Task: estimate the r2SCAN meta-GGA result for Ag2PtF6 (R-3).
Answer: lowest optical phonon at the zone centre (negative if imaginary) 46.21 cm⁻¹, mean electronic relative permittivity 3.049, long-wavelength refractive index (mean over directions) 1.746 and birefringence (extraordinary less ordinary index) -0.131

Task: estimate the r2SCAN + SOC result for ε-Ag2V4O11.
Answer: r2SCAN gap with the coupling 0.79 eV
Experimentally, Ag2V4O11 (C2/m) has a band gap of 2.0 eV (nanostructure, diffuse reflectance).